Calculated properties

## Fm-3m NaCl(100) on Fm-3m Na2S(111)
r2SCAN+rVV10 results
separation work: 0.335 J/m^2
shortest film–substrate distance: 2.69 Å
interface dipole potential: 0.356 eV

## RbVCl2F (P4/mmm)
HSE results
calculated band gap: 3.84 eV

## Pd9Sn2Te (P4/mmm)
r²SCAN results
remark: metallic, and in good metals electrons carry most of the heat
B/G: 3.51
longitudinal acoustic velocity: 4.38 km s⁻¹
shear wave velocity: 1.99 km s⁻¹
average sound velocity: 2.24 km s⁻¹
Θ_D: 264 K
minimal lattice thermal conductivity (k_min): 0.72 W m⁻¹ K⁻¹

## BaFe4InO7 (P2_1)
r2SCAN+U results
distance to the convex hull: 41 meV per atom
density: 5.59 g cm⁻³

## 1L-PtSe2/1L-MgPSe3
r2SCAN+rVV10 results
interlayer adhesion energy: 13.0 meV Å⁻²
vertical distance between the layers: 3.53 Å
interface dipole energy: 0.113 eV

## triiron nitride (C222_1)
r²SCAN results
V_zz(N): -1.45 ×10²¹ V/m²
asymmetry parameter η of the N EFG tensor: 0.25
size of the N NMR quadrupolar coupling C_Q: 0.716 MHz
highest zero-field quadrupole resonance frequency of the N nuclei: 0.582 MHz

## In2SnBi2 (C2/m)
r²SCAN results
lowest ω_opt(Γ) (< 0 if imaginary): 13.97 cm⁻¹

## PtMo2Si2 (C2/m)
r²SCAN results
mean bond length between the Pt site and its 4 nearest neighbours: 2.387 Å

## K2NdAcTe4 (P2/m)
r2SCAN+rVV10 results
E_form: -1.71 eV/atom

## V4CrMn5 (P4/mmm)
r²SCAN results
number of electrons in occupied 3d states per V atom: 3.9
normalized first moment of the occupied V 3d projected density of states about E_F: -1.88 eV
number of electrons in occupied 3d states per Cr atom: 5.0
normalized first moment of the occupied Cr 3d projected density of states about E_F: -2.72 eV
number of electrons in occupied 3d states per Mn atom: 5.7
normalized first moment of the occupied Mn 3d projected density of states about E_F: -2.64 eV

## AgZn4In (F-43m)
r²SCAN results
interband contribution to ε_2 at 0.5 eV: 157
interband contribution to ε_2 at 0.75 eV: 145
interband contribution to ε_2 at 1 eV: 117
interband contribution to ε_2 at 1.25 eV: 54
interband contribution to ε_2 at 1.5 eV: 43
interband contribution to ε_2 at 2 eV: 23

## Mn3Co2As5 (R-3m)
r²SCAN results
density: 6.84 g cm⁻³
energy relative to the most stable decomposition products: 17 meV per atom
atomization energy per atom: 3.69 eV/atom
density of states at the Fermi level: 0.28 per eV per atom

## ZrRuIn5 (P4/mmm)
r²SCAN results
size of the Ru NMR quadrupolar coupling C_Q: 21.4 MHz
highest zero-field quadrupole resonance frequency of the Ru nuclei: 6.42 MHz

## C12H17Cl2N2O3Re (P1)
r2SCAN+rVV10 results
mean Bader charge on nitrogen atoms: -1.21 e
mean Bader charge on hydrogen atoms: 0.08 e
mean Bader charge on rhenium atoms: 2.23 e
mean Bader charge on carbon atoms: 0.27 e
mean Bader charge on oxygen atoms: -1.08 e
mean Bader charge on chlorine atoms: -0.59 e

## BaCaZnSb2 (Cmc2_1)
HSE06+SOC results
c-axis electrical conductivity per relaxation time σ/τ of the undoped material at 300 K: 0.0012 ×10¹⁸ per Ω m s
c-axis electrical conductivity per relaxation time σ/τ of the undoped material at 600 K: 0.095 ×10¹⁸ per Ω m s
c-axis electrical conductivity per relaxation time σ/τ of the undoped material at 900 K: 0.51 ×10¹⁸ per Ω m s

## Gd2Cu2In (P4/mbm)
r²SCAN results
magnetic moment at the Gd site: 7.17 μB
expt.: ordered moment 7 μB (for Gd, 2 K, saturation magnetisation per Gd)

## Mg8CuZn2 (C2/m)
r²SCAN results
absorption cross section per unit volume of a small sphere in water from 400 to 700 nm: 6.9 μm²/μm³
absorption cross section per unit volume of a small sphere in water from 700 to 1350 nm: 2.2 μm²/μm³

## matlockite-type SrClF (P4/nmm), S on F's site, in the growth that favours it most
r2SCAN with HSE06 band edges results
defect formation energy ΔH_D,q (q = +3, E_F = E_V): -1.37 eV
defect formation energy ΔH_D,q (q = +2, E_F = E_V): -0.76 eV
defect formation energy ΔH_D,q (q = 0, E_F = E_V): 2.99 eV
defect formation energy ΔH_D,q (q = -1, E_F = E_V): 6.26 eV

## LaPa3N6 (P2_1/m)
r²SCAN results
mean Bader charge on lanthanum atoms: 1.89 e
mean Bader charge on protactinium atoms: 2.57 e
mean Bader charge on nitrogen atoms: -1.60 e

## ordered PbS0.5Se0.5 (I-42d)
DFT-LDA results
remark: without LO-TO splitting
highest optical phonon frequency at Γ: 190 cm⁻¹

## Ti3Pt(110) slab (Pm-3n)
r²SCAN results
surface energy γ: 2.28 J/m^2

## Ta2V2Mo3 (C2/m)
r²SCAN results
plasma energy: 5.76 eV
rms electron group velocity at E_F: 4.89 ×10⁵ m/s
ρ·λ: 8.00 ×10⁻¹⁶ Ω m²
minimum plasma frequency: 5.31 eV
largest intraband plasma frequency: 6.39 eV
best-axis ρλ: 6.63 ×10⁻¹⁶ Ω m²

## ZrCoRuSi2 (I-4m2)
r²SCAN results
shortest Co–Si distance: 2.29 Å
shortest Ru–Si distance: 2.29 Å
shortest Zr–Si distance: 2.99 Å

## Ba2Mg12Au7 (P-6)
r²SCAN results
remark: metallic, and in good metals electrons carry most of the heat
B/G: 3.14
longitudinal acoustic velocity: 3.40 km s⁻¹
shear wave velocity: 1.61 km s⁻¹
average sound velocity: 1.81 km s⁻¹
Θ_D: 191 K
minimal lattice thermal conductivity (k_min): 0.46 W m⁻¹ K⁻¹

## calcia
diffusion Monte Carlo on cohesion (with LDA's fixed nodes) results
atomisation energy per atom calculated with diffusion QMC: 5.53 eV/atom
expt.: cohesive energy 5.47 eV per atom (with the zero-point motion left in, extrapolated to 0 K, from enthalpies of formation and atomisation)

## Tb2Ni3B6 (Cmmm)
r²SCAN results
E_form: -0.61 eV/atom

## Zr2Cr2Si2C (C2/m)
r²SCAN results
net magnetization: 0.00 μ_B/atom

## In2GaAs3 (P3m1), in the unit cell of In2GaP3
SCAN results
calculated minimum vertical band gap: 0.320 eV

## TiVInC (P-3m1)
r²SCAN results
shear modulus of elasticity: 107 GPa
tensile modulus: 257 GPa
Poisson's ratio σ: 0.20
density: 6.62 g cm⁻³
K: 144 GPa
universal anisotropy index A^U: 0.03

## Rb2PdBr4Cl2 (I4/mmm)
r2SCAN+rVV10 results
distance to the convex hull: 4 meV per atom
atomization energy per atom: 2.89 eV/atom
density: 4.24 g cm⁻³

## La2Ti2O5Se2 (C2/m)
r²SCAN results
shear modulus of elasticity: 37.8 GPa
tensile modulus: 97.6 GPa
Poisson's ratio σ: 0.29
density: 5.36 g cm⁻³
K: 76.9 GPa
universal anisotropy index A^U: 2.7

## Ba2As2Se5 (P2_1)
r2SCAN+rVV10 results
bulk elastic modulus: 30 GPa